Computed values

Crystal & Space group & System & Functional & Cell volume per atom [Å^3/atom] & measured \\
\hline
CaB4O6F2 & P-1, No. 2 & - & r2SCAN+rVV10 & 11.3 & - \\
SnGeC6 & P63mc, No. 186 & - & DFT (PBEsol) & 23.0 & - \\
W2IrRh & Pmma & 2 + 2 superlattice & PET-OMat-S (machine-learned potential) & 15.1 & - \\
Na2CaPuCl8 & P2/m, No. 10 & - & r2SCAN+rVV10 & 27.3 & - \\
PdAu2 & P-3m1, No. 164 & - & r2SCAN meta-GGA & 16.6 & - \\
Ge3Si6C & Imm2, No. 44 & - & DFT (PBEsol) & 18.6 & - \\
Nb3Br8 & R-3m, No. 166 & - & r2SCANh & 27.1 & volume 25.64 Å³/atom (diffraction) \\
rock-salt GaAs & - & - & WC & 18.8 & GaAs (F-43m): volume 22.59 Å³/atom (diffraction) \\
HfV5C3N3 & P3m1, No. 156 & - & r2SCAN meta-GGA & 9.3 & - \\
CsLiSiAs2 & Cmme, No. 67 & - & r2SCAN+rVV10 & 28.3 & - \\
Y2MnZrS6 & R3 & spins parallel & DFT (PBEsol) & 22.0 & - \\
Cs2NpO2Cl4 & I4/mmm & - & r2SCAN+rVV10 & 29.6 & - \\
Sc3PdAl2 & P4/mmm, No. 123 & - & r2SCAN meta-GGA & 18.8 & - \\
Cs5AsSe4F2 & Amm2, No. 38 & - & r2SCAN+rVV10 & 38.0 & - \\
CsSb3O8 & P-3m1, No. 164 & - & r2SCAN meta-GGA & 18.7 & - \\
NiGe & P4/nmm & - & r2SCAN meta-GGA & 13.0 & NiGe (Pnma): volume 13.40 Å³/atom (diffraction) \\
CsRb2At3 & P-3m1, No. 164 & - & MS0 & 57.8 & - \\
PaTaMn2H6 & R-3m, No. 166 & - & r2SCAN meta-GGA & 8.4 & - \\
HfTa2CrC3 & R3m, No. 160 & - & PET-OMat-S (machine-learned potential) & 12.0 & - \\
HfFe6Ge6 & Immm & - & r2SCAN meta-GGA & 13.8 & HfFe6Ge6 (P6/mmm): volume 13.48 Å³/atom (diffraction) \\
rock-salt LaO & - & spin polarization neglected & r2SCAN meta-GGA & 17.1 & - \\
CdHg2ZnTe4 & P-4m2 & +1% biaxial strain in the (110) plane & Stillinger-Weber (force field) & 32.6 & - \\
BaMnO2 & Pnma, No. 62 & - & r2SCAN+U & 17.2 & - \\
KFe(HAsO4)(H2AsO4)2·H2O & Pc, No. 7 & - & r2SCAN+U+rVV10 & 11.0 & - \\
Be2HgZnTe4 & P3m1 & - & PET-MAD-S 1.6 (machine-learned potential) & 27.2 & - \\
WRu2Zn & Fm-3m, No. 225 & pressurized to 10 GPa & r2SCAN-L & 13.8 & - \\
Sr3CuTa2O9 & C2/m, No. 12 & - & r2SCAN meta-GGA & 12.9 & - \\
C20H30Cl2MnN8O4 & P-1, No. 2 & - & r2SCAN+rVV10 & 9.5 & - \\
AlB2P2As & Imm2 & +0.5% biaxial strain in the (100) plane & MACE-MPA-0 (machine-learned potential) & 15.1 & - \\
willemite-II Si3N4 & - & (001) plane strained biaxially by +1.5% & DFT (PBEsol) & 9.7 & unstrained Si3N4 (P63/m): volume 10.40 Å³/atom (295 K, diffraction) \\
CdZn5S4Se2 & P3m1, No. 156 & - & Stillinger-Weber (force field) & 21.6 & - \\
BaCa3Ge8 & R32, No. 155 & uniaxial [0001] strain of -4.5% & N12 & 23.6 & - \\